Q: What does r2SCAN, on the structure from r2SCAN give for Y2TaReN6 (C2)?
A: The electronic contribution to the dielectric constant (r2SCAN) is 6.51.

Q: What does DFT-r2SCAN give for CoNiAs2 (P-3m1)?
A: The V/N is 13.8 Å^3/atom.

Q: What does DFT-r2SCAN give for Na2MnN (P4/nmm)?
A: The density ρ is 1.90 g/cm^3, the formation energy with respect to competing phases is 30 meV atom⁻¹, the E_coh per atom is 2.81 eV atom⁻¹ and the total DOS at the Fermi energy is 0.36 per eV per atom.

Q: What does DFT-r2SCAN give for Zn2BeH2F4 (C2)?
A: The magnetization M is 0.00 μB per atom.

Task: estimate the Stillinger-Weber (force field) result for zinc-blende ZnSe (F-43m) (+1.6% biaxial strain in the (001) plane).
Answer: V/N 23.1 Å^3/atom
Experimentally, unstrained ZnSe (F-43m) has a volume of 22.76 Å³/atom (diffraction).

Task: estimate the DFT-r2SCAN result for Na3Cu2SbO6 (C2/m).
Answer: maximum local magnetic moment 0.66 Bohr magnetons and saturation magnetisation μ_0M_s 0.00 T

Q: What does DFT-r2SCAN give for LaAcF6 (P-6m2)?
A: The mean refractive index change per unit pressure is 2.23 10⁻³ per GPa, the highest photoelastic stress coefficient is 6.21 per TPa, the max. AOFM for longitudinal acoustic waves is 1.09 10⁻¹⁵ s³/kg and the largest Brillouin scattering figure of merit n⁷p²/ρv is 16.5 10⁻⁹ m² s/kg.

Task: estimate the DFT-r2SCAN result for SrAl2SiN4 (Pc).
Answer: density ρ 3.84 g/cm^3, formation energy with respect to competing phases 272 meV atom⁻¹ and E_coh per atom 5.34 eV atom⁻¹

Q: What does r2SCAN+rVV10 give for the ThNH(201) surface (Pnma)?
A: The E_surf is 1.13 J m⁻².

Task: estimate the PET-MAD-S 1.6 (machine-learned potential) result for rock-salt LiCl (+1.5% biaxial strain in the (110) plane).
Answer: V/N 17.1 Å^3/atom
In experiments on unstrained LiCl (Fm-3m), the volume is 17.00 Å³/atom (diffraction).

Q: What does HSE06 multiphonon and radiative capture coefficients in Shockley-Read-Hall statistics give for Ba in 30 nm of Al6Ga16In14N36?
A: The log10(τ_SRH) is -8.15 s.

Task: estimate the r2SCAN+U result for Li2NiCl4 (Cmmm).
Answer: density ρ 2.72 g/cm^3 and formation energy with respect to competing phases 0 meV atom⁻¹

Q: What does DFT-r2SCAN give for BaAu2H (P-6m2)?
A: The r2SCAN square-wire resistivity ρ (w = 8 nm, T = 300 K) is 34.7 micro-ohm cm.

Task: estimate the DFT (LDA) result for a sheet of ZrSeTe (P3m1) (3 layers).
Answer: energy of cleavage 0.27 J m⁻²

Q: What does PBE0@PBE give for cubic SrCl2 (+1% biaxial strain in the (110) plane)?
A: The calculated direct band gap is 7.610 eV.
Experiment gives unstrained SrCl2 (Fm-3m) a band gap of 7.5 eV.

Q: What does linear response in PBEsol give for NbRe (Pm-3m)?
A: The electron-phonon coupling constant λ is 0.15.

Task: estimate the PBE force theorem result for FeV2Se4 (C2/m) (transition: Néel).
Answer: θ_CW (magnetic force theorem) -237 K

Task: estimate the DFT-HSE06 result for CsZnPO4 (Pnma).
Answer: calculated smallest direct gap 6.11 eV

Task: estimate the HSE06 with spin-orbit coupling result for Ga2HTe2Cl (Cm).
Answer: HSE06 band gap including spin-orbit coupling 2.72 eV, HSE06 spin splitting at the valence band maximum 23 meV, HSE06 Rashba coefficient α_R at the VBM 0.40 eV Å, single-axis spin fraction at the valence band edge in HSE06 84 %, overall proportion of VBM spin polarization along one axis from HSE06 72 % and HSE06 spin splitting at the conduction band minimum 21 meV

Task: estimate the DFT (LDA) result for AlBP2 (P-4m2) (-2.25% biaxial strain in the (110) plane).
Answer: elastic strain energy 11.18 meV atom⁻¹ and mean in-plane stress σ_∥ (positive = tensile) -5.318 GPa

Task: estimate the anisotropic Eliashberg theory in PBEsol result for Ca2Pd (Fm-3m).
Answer: anisotropic Eliashberg T_c 0.0 K

Q: What does DFT-r2SCAN give for Cu2RhAg (P3m1)?
A: The V/N is 13.6 Å^3/atom.

Q: What does optB86b-vdW give for SnO (P213)?
A: The V/N is 18.0 Å^3/atom.
Measurements on SnO (P4/nmm) find a volume of 17.48 Å³/atom (diffraction).

Q: What does DFT-r2SCAN give for the CoNiAl2(100) surface (P21) (13.7 Å film) (remark: doubtful: it includes the strain energy of another functional's geometry)?
A: The E_surf is 2.00 J m⁻².